DFT results

Q: What does r²SCAN give for chalcopyrite CuInS2 in I-42d?
A: The −ΔE_rxn for O2 uptake is 3.85 eV per molecule and the O2 mass uptake (step 1) is 14.8 %.

Q: What does r2SCAN+rVV10 give for orthorhombic thorium oxycarbonate in Pmm2?
A: The net magnetic moment μ is 0.00 μB per atom.

Task: estimate the r²SCAN result for β-BaHf(PO4)2.
Answer: mass per unit volume 4.66 g cm⁻³, decomposition energy (negative if stable) 8 meV/atom and crystal binding energy relative to isolated atoms 6.25 eV/atom

Q: What does HSE06 give for orthorhombic Na2PtSe2 in Cmc21?
A: The calculated direct band gap is 2.36 eV.

Task: estimate the r²SCAN result for rock-salt NbC in Fm-3m.
Answer: DOS near EF (about ±0.2 eV) 0.354 states/eV per atom and mean Fermi speed 8.451 10⁵ m/s

Q: What does GW (G0W0@PBEsol) give for rorisite (CaFCl) (4 GPa)?
A: The calculated minimum direct band gap is 8.683 eV.

Q: What does r²SCAN give for orthorhombic rubidium auride oxide in Cmcm (ISPIN = 1)?
A: The E_f is -0.76 eV/atom.

Q: What does r2SCAN+U give for tetragonal Cr2HF7 in I41md?
A: The maximum altermagnetic splitting ΔE_max is 0.28 eV, the avg. altermagnetic splitting ΔE_avg is 0.041 eV and the altermagnetic (AM) stabilisation energy ΔE = min(E_non-AM) − min(EAM) is 2.3 meV per magnetic atom.

Q: What does r²SCAN give for tetragonal CaPb2F6 in I4/mmm?
A: The mass per unit volume is 6.56 g cm⁻³, the decomposition energy (negative if stable) is 20 meV/atom and the crystal binding energy relative to isolated atoms is 4.54 eV/atom.

Task: estimate the r²SCAN result for Mg2IrH6 in Fm-3m.
Answer: E_f -0.29 eV/atom

Task: estimate the LDA result for tetragonal Rb3TaO8 in I-42m.
Answer: average volume per atom 15.3 Å^3/atom
In experiments on Rb3TaO8 (I-42m), the volume is 16.76 Å³/atom (diffraction).

Q: What does r²SCAN give for orthorhombic NaGaBr2F2 in Cmcm?
A: The E_f is -2.07 eV/atom.

Task: estimate the PBE+D3(BJ) result for GeSiC2 in P-6m2 (+1.5% shear strain between [11-20] and [0001]).
Answer: average distance from each atom to its closest neighbor 1.827 Å, shortest bond length from Si to its first coordination sphere 1.827 Å and distance from silicon to the furthest atom in its first coordination sphere 1.827 Å

Task: estimate the r²SCAN result for rhombohedral cesium bromate in R3m.
Answer: E_f -0.69 eV/atom
In the lab, CsBrO3 (R3m) shows a formation enthalpy of -89.82 kcal/mol (298 K).

Q: What does PBEsol give for triclinic Zn6SSe5 in P1?
A: The calculated largest gap near EF is 1.349 eV and the calculated occupied-unoccupied gap is 1.349 eV.

Task: estimate the PBE result for rhombohedral NiCoO2 in R-3m.
Answer: average volume per atom 9.8 Å^3/atom